DFT results

hematite (diiron trioxide) by r2SCAN0 → spin magnetic moment of Fe 4.02 μ_B [experiment: ordered moment = 4.9 μB (hematite, for Fe, bulk)]
Cu2HgSiSe3S in Cm, Cu-site vacancy (VCu), defect formation energy minimized over growth conditions by r2SCAN with HSE06 band edges → defect formation energy at mid-gap 0.29 eV
GePO3F in P2_1/c by r2SCAN+rVV10 → C11 92.0 GPa, C12 13.7 GPa, C13 24.0 GPa, C22 37.3 GPa, C23 9.0 GPa, C33 39.3 GPa
CsRb2LaF6 in C2/m, (010) surface plane, d_slab = 7.0 Å by HSEsol → theoretical lowest direct band-gap energy E_dir 6.924 eV
La3Mg3Pt2Cu in P-62m by PBEsol+SOC → Eliashberg coupling constant λ 0.48, percentage of the electron-phonon coupling constant λ from the three lowest branches 18 %, critical temperature for superconductivity 0.66 K, Tc (anisotropic) 0.69 K, McMillan Tc 0.75 K, Tc (Allen-Dynes) 0.77 K
Mg2Mo4NiRh5 in I4/mmm, +2% biaxial strain in the (001) plane by r²SCAN → average volume per atom 14.7 Å³/atom
C16H8Cl3Cu2N4S4Se4 in P-1 by r2SCAN+rVV10 → spectral position of the reflectivity minimum 450 nm, reflectivity at the dip wavelength 13 %
Mg2FePtO6 in R3 by r2SCAN+U → relative change in magnetic moment per unit volumetric strain, (dM/M)/(dV/V) 0.29, inverse volume compressibility 167 GPa
LaPtGa5 in P4/mmm by r²SCAN (remark: metallic, and in good metals electrons carry most of the heat) → ratio of bulk to shear moduli (K/G) 1.78, vl 4.26 km s⁻¹, transverse speed of sound 2.41 km s⁻¹, mean sound velocity vm 2.68 km s⁻¹, Debye temperature θD 295 K, κph,min 0.69 W/m·K
Bi4InSe7 in P-3m1 by HSE06, intrinsic part, bands filled at 300 K → spin-Hall conductivity (SHC) at the HSE06 level 26 ħ/e S/cm, unconventional spin Hall conductivity (HSE06, spin polarisation along the spin flow) 36 ħ/e S/cm
HfZr2Ir2CuAl3 in Amm2 by r²SCAN → average QTAIM atomic volume of Hf 13.5 Å^3, average QTAIM atomic volume of Zr 13.5 Å^3, average QTAIM atomic volume of Ir 28.6 Å^3, average QTAIM atomic volume of Cu 24.1 Å^3, average QTAIM atomic volume of Al 10.2 Å^3
C19H24N4O2 in P1 by r2SCAN+rVV10 → heat of formation -0.18 eV per atom
KMgInBr6 in P-31c by r2SCAN+rVV10 → average QTAIM atomic volume of K 22.0 Å^3, average QTAIM atomic volume of Mg 5.9 Å^3, average QTAIM atomic volume of In 15.1 Å^3, average QTAIM atomic volume of Br 40.3 Å^3
diamond(111)/ZrOs2 interface by r²SCAN → interface energy per unit area 3.39 J/m2
CaPt2GeSi in P4/nmm, (100) surface plane, d_slab = 8.5 Å by r2SCAN+SOC → work function φ 4.18 eV
ordered Mg0.5Zn0.5Te in Pmn2_1 by r2SCAN+rVV10 → average Bader charge of Mg 1.60 e, average Bader charge of Zn 0.62 e, average Bader charge of Te -1.11 e
ScHf2N2 in Immm by r²SCAN → heat of formation -1.59 eV per atom
Rb3Ge2TaO8 in P-3m1 by r²SCAN → energy above the convex hull 30 meV/atom, E_coh per atom 5.13 eV per atom, theoretical density 5.12 g/cm^3, formation energy with SOC -2.221 eV per atom
SrAg4Al9 in I4/mcm by r²SCAN → compression modulus 78 GPa
La2NiPt6B in R-3m by r²SCAN → average volume per atom 18.1 Å³/atom
K3Pt2O4 in Cmcm, (110) surface plane, terminated by 2 K over KO2 by r²SCAN → surface formation energy 0.40 J/m2
Ba2ZnO3 in P-3m1 by rigid-ion Morse (force field) (remark: doubtful: it relaxed to a cell whose proportions differ from the given one's by over 8%) → average volume per atom 16.2 Å³/atom [experiment: Ba2ZnO3 (C2/c): volume = 17.36 Å³/atom (diffraction)]
Ga4PN3 in Pm-3m by MACE-MPA-0 (machine-learned potential) → heat of formation 0.19 eV per atom
Rh5PdSn3 in P6_3/mcm by r²SCAN → heat of formation -0.37 eV per atom